First-principles data

formula & space group & system & lab value & method & remark & highest Γ-point phonon frequency [1/cm] \\
\hline
Ni3Al4 & C2/m & - & - & EAM (force field) & without LO-TO splitting & 374 \\
ScInN2 & R3m & - & - & GGA-PBE & without LO-TO splitting & 570 \\
PdP4S5 & Pbca & - & - & r²SCAN+rVV10 & without LO-TO splitting & 496 \\
NaLi3I4 & Pmn2_1 & - & - & r²SCAN+rVV10 & without LO-TO splitting & 317 \\
β-Li2ZrCl6 & - & - & - & r²SCAN+rVV10 & without LO-TO splitting & 351 \\
ZrWTi2Ge4 & I-4m2 & - & - & PET-MAD-S 1.6 (machine-learned potential) & without LO-TO splitting & 313 \\
NiAgIn2 & Fm-3m & - & - & PET-OMat-S (machine-learned potential) & without LO-TO splitting & 131 \\
avogadrite (KBF4) & Pnma & - & - & r²SCAN+rVV10 & without LO-TO splitting & 1164 \\
WSiAs & P4/nmm & - & - & GGA-PBEsol & without LO-TO splitting & 454 \\
gamma-TiAl & - & +3% biaxial strain in (001), no Poisson relaxation & - & GGA-PBEsol & without LO-TO splitting & 283 \\
Nb3TaN4 & P-6m2 & - & - & PET-OMat-S (machine-learned potential) & without LO-TO splitting & 639 \\
AlNbC2 & R-3m & - & - & PET-OMat-S (machine-learned potential) & without LO-TO splitting & 714 \\
O3-LiCoO2 & - & biaxially strained by -1.5% in the (0001) plane & unstrained LiCoO2 (rhombohedral layered, R-3m): highest zone-centre phonon 595 cm⁻¹ (Raman spectroscopy) & GGA-PBEsol & without LO-TO splitting & 598 \\
Heusler ScCu2Al & - & - & - & GGA-PBEsol & without LO-TO splitting & 287 \\
SnSi7 & P-4m2 & - & - & PET-OMAD-S (machine-learned potential) & without LO-TO splitting & 482 \\
CoCuAl2 & Fm-3m & - & - & GGA-PBE & without LO-TO splitting & 310 \\